Calculated properties

AgCuSc2S4 [I-42m, no. 121] | DFT-r2SCAN | volume: 22.3 Å³/atom
CoPtNi2 [I-4m2, no. 119] | WC | density of states within about 0.2 eV of the Fermi level: 1.280 states/eV per atom | mean Fermi velocity: 2.603 10⁵ m/s | spin polarisation near the Fermi level: -66.25 % | largest spin moment on one atom: 1.826 μB
bilayer with MoSeS on top of MoTe2 | r2SCAN+rVV10 | binding energy: 17.44 meV/Å² | spacing: 3.619 Å | interface dipole: 0.128 eV
MgZnTi2O6 [R3] | DFT-r2SCAN | isochoric specific heat at 298 K: 0.660 J/(g K)
Mg2HfO4 [C2/m, no. 12], oxygen-site vacancy (V_O), lattice site 4i, frac. coords [0.16, 0, 0.32] | DFT-HSE06 (remark: further charges may be stable) | transition level above valence band (+2/+1): 3.13 eV | transition level below conduction band (+2/+1): 2.35 eV | transition level above valence band (+1/0): 3.88 eV | transition level below conduction band (+1/0): 1.60 eV
monoclinic MnGeO3, ferromagnetically ordered | DFT-r2SCAN | volume: 11.9 Å³/atom [experiment: MnGeO3 (Pbca): volume 12.20 Å³/atom (diffraction)]
BeHg2Te3 [Cmc21, no. 36] | DFT-r2SCAN | theoretical smallest direct gap: 0.760 eV
Ni6RhPt5 [Immm, no. 71] | DFT-r2SCAN | states at the Fermi level per eV per atom of its element (Ni 3d): 1.32 | states at the Fermi level per eV per atom of its element (Rh 4d): 0.88 | states at the Fermi level per eV per atom of its element (Pt 5d): 0.53